Compound & Space group & Case & Method & Remark & Result & experiment \\
\hline
orthorhombic Ti$_5$Si$_2$O & Pnma & - & r2SCAN & - & energy of formation -1.23 eV/atom & - \\
tetragonal FeFr$_2$F$_6$ & I4/mmm & - & r²SCAN + spin-orbit coupling & - & spin magnetisation 0.24 T & - \\
monoclinic Ga$_3$In$_2$P$_4$Sb & Cm & - & TASK & - & computed smallest direct gap 1.632 eV & - \\
rhombohedral magnesium bismuthide & R$\bar{3}$c & - & HSE06 & - & computed band gap 0.00 eV & Mg3Bi2 (amorphous): optical gap = 0.42 eV (film, annealed at 200 K, 40.4 at.% Bi, optical absorption) \\
tetragonal Au$_4$MgCa$_3$ & P4/mmm & - & r2SCAN & - & interband ε2 (3 eV) 5.2; interband ε2 (5 eV) 4.5 & - \\
Ni4TiGeO8 & F-43m & (100) surface, ending in half a plane of Ni2O4 over Ti, from the bulk band edges & HSE06 & - & surface electron affinity 3.95 eV & - \\
orthorhombic Pa$_2$CsS$_5$ & Immm & - & r²SCAN+rVV10 & - & plasma frequency 1.05 eV; rms Fermi velocity 2.03 ×10⁵ m/s; resistivity times mean free path 92.4 ×10⁻¹⁶ Ω m²; lowest plasma frequency 0.17 eV; highest plasma frequency 1.74 eV; resistivity times mean free path along best axis 33.3 ×10⁻¹⁶ Ω m² & - \\
HfZrO4 & Pc & Al on Hf's site next to Al on Hf's site, an ordered alloy & HSE06 & the host may rearrange around Al_Hf–Al_Hf(0) & net spin moment (charge 0) 0 μB & - \\
tetragonal GaTi$_2$Sc$_2$Ge & P4mm & 1:1 superlattice & AM05 & - & density of states within about 0.4 eV of the Fermi level 1.063 states/eV per atom & - \\
orthorhombic ZnNiLaCa & Amm2 & - & r2SCAN & - & interband ε2 (3 eV) 9.8; interband ε2 (5 eV) 2.8 & - \\
orthorhombic iron ditelluride & - & - & r2SCAN & - & static permittivity 26.9 & - \\
K2NiF4-type VSr$_2$O$_4$ & - & - & r²SCAN+U & - & log moment slope with log volume 0.59; hydrostatic bulk modulus 129 GPa & bulk modulus = 135 GPa (powder, Vinet fit) \\